According to r2SCAN, orthorhombic F$_{10}$K$_5$Li$_2$Nd in Pnma has a volume of 15.1 Å³ per atom. As measured, it has a volume of 15.40 Å³/atom (diffraction).
At the r2SCAN level, tetragonal GePt$_8$ in I4/mmm shows a volume of 15.2 Å³ per atom.